DFT results

r2SCAN meta-GGA run on Sr2MgRh4Bi3 (P-4m2) finished: magnitude of e²qQ/h at the Mg site = 1.34 MHz, highest pure quadrupole resonance frequency of magnesium = 0.402 MHz
r2SCAN meta-GGA run on Y5AgSe4 (C2/m) finished: elastic stiffness constant C44 = 34.7 GPa, elastic stiffness constant C55 = 43.4 GPa, elastic stiffness constant C66 = 65.8 GPa, elastic stiffness constant C15 = -9.1 GPa, elastic stiffness constant C25 = -20.1 GPa, elastic stiffness constant C35 = 21.4 GPa
HSE06 hybrid DFT run on B2 USb finished: mean atomic volume = 27 Å^3/atom; vs experimental value: USb (Fm-3m): volume 29.66 Å³/atom (diffraction)
r2SCAN with HSE06 band edges run on triclinic Ag2CdZn3Ga2S8 (P1), point defect Si_Ga, 1a (0.98, 0.99, 0.51), allowed μ_i giving the lowest defect ΔH_f finished: ΔE_f(q = +1) with the Fermi energy at the VBM = -0.89 eV, ΔE_f(q = 0) with the Fermi energy at the VBM = 1.74 eV, ΔE_f(q = -1) with the Fermi energy at the VBM = 4.66 eV
HSE06 hybrid DFT run on rhombohedral Ca3SiO5 (R3m), interstitial O (remark: further charges may be stable; The perfect crystal gains by a distortion that a defect or a carrier set off in another calculation, so it is probably unstable at 0 K, and these numbers are for the undistorted form) finished: (0/-2) defect level above the top of the valence band = 2.20 eV, (0/-2) defect level below the bottom of the conduction band = 2.62 eV
r2SCAN meta-GGA run on monoclinic Ti6CN3 (P2_1/m) finished: G = 121 GPa, elastic modulus (E) = 306 GPa
r2SCAN meta-GGA run on cubic Ca-La-Mg-Al compound CaLaMgAl (F-43m) finished: interband ε_2 at 0.5 eV = 29, interband ε_2 at 0.75 eV = 52, interband ε_2 at 1 eV = 22, interband ε_2 at 1.25 eV = 23, interband ε_2 at 1.5 eV = 20, interband ε_2 at 2 eV = 26
DFT-LDA run on YClBr2 (C2/m) finished: calculated bandgap energy = 3.6 eV
r2SCAN+rVV10 with HSE06 band edges run on Te2O3F2 (P-1), Cl on O's site, site 2i at 0.01 0.87 0.7, in the growth that favours it most (remark: further charges may be stable) finished: ΔE_f(q = +1) with the Fermi energy at the VBM = -1.16 eV
r2SCAN+rVV10 run on cubic indium telluride (In7Te) (Fm-3m) finished: crystallographic density D_x = 7.06 g/cc, energy above the lowest-energy combination of other phases = 90 meV/atom, cohesive energy of the solid = 2.64 eV per atom, N(E_F) = 0.38 per eV per atom
DFT (PBEsol) run on monoclinic Y4P4TeSe3 (Cm) finished: E_mix (ref. YPSe and YPTe, both P21/m) = 24.59 meV/atom
DFT (PBEsol) run on Sb2GeTe4 (C2/m) finished: mean atomic volume = 31 Å^3/atom
optPBE-vdW run on tetragonal rubidium sodium osmium oxide (RbNaOsO4) (I-4) finished: calculated bandgap energy = 1.1 eV
r2SCAN meta-GGA run on hexagonal lanthanum scandium oxide (LaScO3) (P6_3/mmc) finished: bulk modulus B = 148 GPa
DFT (PBEsol) run on tetragonal Cu-Au compound Cu3Au7 (P4/mmm) finished: G = 29 GPa, elastic modulus (E) = 83 GPa
r2SCAN+rVV10 with HSE06 band edges run on P63/mmc ZrNi3(0001) on I-42d CuAlS2(103) (remark: this method failed a lab check: a barrier's change between two metals on one substrate) finished: Schottky barrier Φ_n = 1.66 eV, Schottky barrier Φ_p = 1.48 eV